[PET-OMAD-S (machine-learned potential)] Be5Pt (F-43m): lowest optical phonon frequency at Γ (imaginary shown as negative) = 272.9 1/cm, mean linear expansion coefficient α at room temperature = 10.59 ppm/°C, overall Grueneisen parameter (T = 300 K) = 1.613, isobaric heat capacity Cp at room temperature = 104.34 J/(mol K), entropy at 298.15 K = 86.58 J/(mol K)
[PET-OMAD-S (machine-learned potential)] B2 MgAg (Pm-3m): mean linear expansion coefficient α at room temperature = 23.10 ppm/°C, overall Grueneisen parameter (T = 300 K) = 2.090, isobaric heat capacity Cp at room temperature = 49.32 J/(mol K), entropy at 298.15 K = 75.24 J/(mol K); vs measured: linear thermal expansion coefficient = 21 10⁻⁶/K (293 K), heat capacity = 50.2 J/(mol K) (298 K)
[PET-OMAD-S (machine-learned potential)] AlB2-type hafnium diboride (HfB2): lowest optical phonon frequency at Γ (imaginary shown as negative) = 417.6 1/cm, mean linear expansion coefficient α at room temperature = 5.122 ppm/°C, CTE perpendicular to c at room temperature = 3.022 ppm/°C, linear thermal expansion coefficient parallel to the c axis at room temperature = 9.324 ppm/°C, overall Grueneisen parameter (T = 300 K) = 1.210, isobaric heat capacity Cp at room temperature = 50.58 J/(mol K); vs measured: linear thermal expansion coefficient = 6.3 10⁻⁶/K (hexagonal), linear thermal expansion coefficient = 5.2 10⁻⁶/K (in the basal plane, 300 K, high-temperature X-ray powder diffraction), linear thermal expansion coefficient = 6.81 10⁻⁶/K (along c, 300 to 1000 K, X-ray diffraction), heat capacity = 49.44 J/(mol K) (295.76 K, zone-refined sample)
[a learned potential, harmonic, at constant volume, on a structure that the potential relaxed and DFT didn't] PbLa2Se4 (I-42d): harmonic vibrational heat capacity at T = 298 K using a machine-learning force field (MLFF) = 170.1 J/(mol K)
[a learned potential, quasi-harmonic to first order, at constant pressure, on a structure that the potential relaxed and DFT didn't] La2Rh3Ge4 (Cmcm): MLIP-predicted specific heat at constant pressure at room temperature = 216.9 J/(mol K)
[PET-OMAD-S (machine-learned potential)] YScTa2O8 (P2): mean linear expansion coefficient α at room temperature = 3.208 ppm/°C, overall Grueneisen parameter (T = 300 K) = 0.404, isobaric heat capacity Cp at room temperature = 229.1 J/(mol K), entropy at 298.15 K = 234.0 J/(mol K)
[PET-MAD, harmonic (on a structure that the potential relaxed and DFT didn't)] lithium aluminate (LiAlO2) (R-3m), element: Li: edge ratio ν_high/ν_low of the lowest-lying vibrational band gap predicted by an ML potential (1 for a gapless spectrum) = 1, zero-point energy from a machine-learned potential = 85.3 meV per atom, vibrational contribution to the entropy at T = 298 K (ML potential) = 45.6 J/(mol K), harmonic vibrational heat capacity at T = 298 K using a machine-learning force field (MLFF) = 67.2 J/(mol K), lithium phonon band centre from a machine-learned interatomic potential = 378 1/cm, single-axis rms vibrational amplitude of lithium at 298 K with a machine learning interatomic potential = 0.105 Å; vs measured: LiAlO2 (phase not stated): standard entropy = 53.3 J/(mol K) (298 K), heat capacity = 16.21 cal/(mol K) (298 K)
[r2SCAN, harmonic] WNiB2 (Pnma), element: Ni: r2SCAN ratio of the top to the bottom of the first phonon gap (1 if gapless) = 1.13, r2SCAN ZPE = 74.1 meV per atom, vibrational contribution to the entropy at 298 K using the r²SCAN functional = 72.0 J/(mol K), average vibrational frequency of Ni (r2SCAN) = 255 1/cm, Ni-sublattice mean force constant at the r2SCAN level = 257 N/m, single-axis r.m.s. atomic displacement √⟨u²⟩ of Ni at T = 0 K (r2SCAN meta-GGA) = 0.0356 Å
[PBEsol, quasi-harmonic to first order, at constant pressure] SrPtP (P63/mmc): isobaric heat capacity Cp at room temperature (PBEsol) = 72.6 J/(mol K)
[a learned potential, harmonic, at constant volume, on a structure that the potential relaxed and DFT didn't] Hf2TaGe2 (P4/mbm), element: Ge: harmonic vibrational heat capacity at T = 298 K using a machine-learning force field (MLFF) = 118.0 J/(mol K)
[r2SCAN, harmonic] BeSi2O5 (Ccc2): r2SCAN ratio of the top to the bottom of the first phonon gap (1 if gapless) = 1.04, r2SCAN ZPE = 106.2 meV per atom, vibrational contribution to the entropy at 298 K using the r²SCAN functional = 99.2 J/(mol K)
[a learned potential, quasi-harmonic to first order, at constant pressure, on a structure that the potential relaxed and DFT didn't] Tb3HgTl2 (P4/mmm): MLIP-predicted specific heat at constant pressure at room temperature = 151.2 J/(mol K)
[PET-OMAD-S (machine-learned potential)] NaScSe2 (R-3m): lowest optical phonon frequency at Γ (imaginary shown as negative) = 126.9 1/cm, mean linear expansion coefficient α at room temperature = 18.09 ppm/°C, CTE perpendicular to c at room temperature = 16.68 ppm/°C, linear thermal expansion coefficient parallel to the c axis at room temperature = 20.90 ppm/°C, overall Grueneisen parameter (T = 300 K) = 1.369, isobaric heat capacity Cp at room temperature = 97.28 J/(mol K)
[a learned potential, harmonic, on a structure that the potential relaxed and DFT didn't] CsK3AuSb (Cmcm), element: Cs: edge ratio ν_high/ν_low of the lowest-lying vibrational band gap predicted by an ML potential (1 for a gapless spectrum) = 1, zero-point energy from a machine-learned potential = 14.1 meV per atom, vibrational contribution to the entropy at T = 298 K (ML potential) = 323.4 J/(mol K), cesium phonon band centre from a machine-learned interatomic potential = 50 1/cm, single-axis rms vibrational amplitude of cesium at 298 K with a machine learning interatomic potential = 0.190 Å
[PBEsol with the coupling to phonons] pyrite-type osmium dioxide: γ = 4.75 mJ/(mol K²); vs measured: OsO2 (P42/mnm): Sommerfeld coefficient = 6.09 mJ/(mol K²) (roughly, from the heat capacity)
[r2SCAN+rVV10, harmonic] B4 magnesium sulfide (MgS): r2SCAN ratio of the top to the bottom of the first phonon gap (1 if gapless) = 1.07, r2SCAN ZPE = 46.5 meV per atom, vibrational contribution to the entropy at 298 K using the r²SCAN functional = 50.2 J/(mol K); vs measured: MgS (Fm-3m): standard entropy = 50.33 J/(mol K) (298.15 K)
[PET-OMAD-S (machine-learned potential)] SrCu2Se2 (I4/mmm): entropy at 298.15 K = 212.60 J/(mol K)
[PBEsol, quasi-harmonic to first order, at constant pressure, with the electrons' part, if any] YbRhIn4 (Pmma): isobaric heat capacity Cp at room temperature (PBEsol) = 151.8 J/(mol K)
[DFT (LDA)] bcc barium (Ba), external pressure of 1.5 GPa: mean linear expansion coefficient α at room temperature = 2.171 ppm/°C, overall Grueneisen parameter (T = 300 K) = 0.096, isobaric heat capacity Cp at room temperature = 25.64 J/(mol K), entropy at 298.15 K = 61.26 J/(mol K); vs measured: Ba (Im-3m) at ambient pressure: heat capacity = 28.1 J/(mol K) (298 K), standard entropy = 62.35 J/(mol K) (298.15 K, assessed calorimetry); Ba (bcc, Im-3m) at ambient pressure: linear thermal expansion coefficient = 19 10⁻⁶/K (293 K), Grüneisen parameter = 0.86
[DFT-PBEsol] Os (P63/mmc): lowest optical phonon frequency at Γ (imaginary shown as negative) = 167.6 1/cm, mean linear expansion coefficient α at room temperature = 4.717 ppm/°C, CTE perpendicular to c at room temperature = 4.233 ppm/°C, linear thermal expansion coefficient parallel to the c axis at room temperature = 5.683 ppm/°C, overall Grueneisen parameter (T = 300 K) = 2.190, isobaric heat capacity Cp at room temperature = 24.23 J/(mol K); vs measured: linear thermal expansion coefficient = 5.1 10⁻⁶/K (polycrystal, 298 K, CRC Handbook value), linear thermal expansion coefficient = 4.9 10⁻⁶/K (hcp, in the basal plane), linear thermal expansion coefficient = 5.8 10⁻⁶/K (hexagonal, along c, 298 K), Grüneisen parameter = 2 (close-packed), heat capacity = 24.7 J/(mol K) (298.15 K, evaluated compilation)
[r2SCAN, harmonic] wurtzite CdTe (P63mc): r2SCAN ratio of the top to the bottom of the first phonon gap (1 if gapless) = 1, maximum phonon energy ħω_max (r²SCAN) = 163 1/cm, minimum optical phonon frequency at q = 0 (r2SCAN, imaginary given as negative) = 28 1/cm, CV(298 K) from r2SCAN harmonic phonons = 48.8 J/(mol K), average vibrational frequency of Te (r2SCAN) = 105 1/cm, single-axis r.m.s. atomic displacement √⟨u²⟩ of Te at T = 298 K (r2SCAN meta-GGA) = 0.132 Å; vs measured: CdTe (cubic, F-43m): heat capacity = 49.2 J/(mol K) (300 K)
[PET-OMAD-S (machine-learned potential)] CaCd2Sb2 (P-3m1): lowest optical phonon frequency at Γ (imaginary shown as negative) = 44.82 1/cm, mean linear expansion coefficient α at room temperature = 19.22 ppm/°C, CTE perpendicular to c at room temperature = 19.33 ppm/°C, linear thermal expansion coefficient parallel to the c axis at room temperature = 19.00 ppm/°C, overall Grueneisen parameter (T = 300 K) = 1.703, isobaric heat capacity Cp at room temperature = 125.30 J/(mol K)
[DFT-PBEsol] HgZnS2 (R3m): lowest optical phonon frequency at Γ (imaginary shown as negative) = 38.05 1/cm, mean linear expansion coefficient α at room temperature = 5.150 ppm/°C, overall Grueneisen parameter (T = 300 K) = 0.595, isobaric heat capacity Cp at room temperature = 92.48 J/(mol K), entropy at 298.15 K = 146.12 J/(mol K)
[DFT-PBEsol] ScInGaN3 (P3m1): isobaric heat capacity Cp at room temperature = 123.30 J/(mol K), entropy at 298.15 K = 122.70 J/(mol K), long-wavelength index of refraction (isotropic average) = 3.077
[DFT-PBEsol] YHg (Pm-3m): mean linear expansion coefficient α at room temperature = 13.11 ppm/°C, overall Grueneisen parameter (T = 300 K) = 1.725, isobaric heat capacity Cp at room temperature = 51.46 J/(mol K), entropy at 298.15 K = 101.20 J/(mol K)
[DFT-PBEsol] MgZn2Te3 (I-4m2): lowest optical phonon frequency at Γ (imaginary shown as negative) = 44.09 1/cm, mean linear expansion coefficient α at room temperature = 6.880 ppm/°C, overall Grueneisen parameter (T = 300 K) = 0.695, isobaric heat capacity Cp at room temperature = 143.70 J/(mol K), entropy at 298.15 K = 242.58 J/(mol K)
[DFT-PBEsol] GaAlN2 (R-3m): lowest optical phonon frequency at Γ (imaginary shown as negative) = 194.6 1/cm, mean linear expansion coefficient α at room temperature = 8.814 ppm/°C, CTE perpendicular to c at room temperature = 8.821 ppm/°C, linear thermal expansion coefficient parallel to the c axis at room temperature = 8.799 ppm/°C, overall Grueneisen parameter (T = 300 K) = 1.926, isobaric heat capacity Cp at room temperature = 73.72 J/(mol K)
[r2SCAN, harmonic, at constant volume] FeNiSi2 (P21), element: Ni: CV(298 K) from r2SCAN harmonic phonons = 84.0 J/(mol K)
[harmonic phonons (r2SCAN+U, with PBE+U's Born charges)] o-lithium manganese(III) oxide (LiMnO2): mean phonon wavenumber at the r²SCAN+U level = 363 1/cm, highest r2SCAN+U phonon frequency = 733 1/cm, zero-point energy (r2SCAN+U) = 67.6 meV per atom, phonon heat capacity at 298 K in the harmonic approximation (r2SCAN+U) = 76.4 J/(mol K)
[a learned potential, harmonic, on a structure that the potential relaxed and DFT didn't] W3BTe3 (P63/m), element: Te: edge ratio ν_high/ν_low of the lowest-lying vibrational band gap predicted by an ML potential (1 for a gapless spectrum) = 1.97, zero-point energy from a machine-learned potential = 34.4 meV per atom, vibrational contribution to the entropy at T = 298 K (ML potential) = 240.1 J/(mol K), tellurium phonon band centre from a machine-learned interatomic potential = 146 1/cm, single-axis rms vibrational amplitude of tellurium at 298 K with a machine learning interatomic potential = 0.071 Å
[DFT-PBEsol] niobium phosphide (NbP) (I41md), external pressure of 3 GPa: lowest optical phonon frequency at Γ (imaginary shown as negative) = 190.9 1/cm, mean linear expansion coefficient α at room temperature = 4.848 ppm/°C, overall Grueneisen parameter (T = 300 K) = 1.359, isobaric heat capacity Cp at room temperature = 42.44 J/(mol K), entropy at 298.15 K = 40.88 J/(mol K)
[r2SCAN with the coupling to phonons] SrAlSi (P-6m2): γ (r2SCAN) = 4.77 mJ/(mol K²); vs measured: SrAlSi (phase not stated): Sommerfeld coefficient = 5.4 mJ/(mol K²)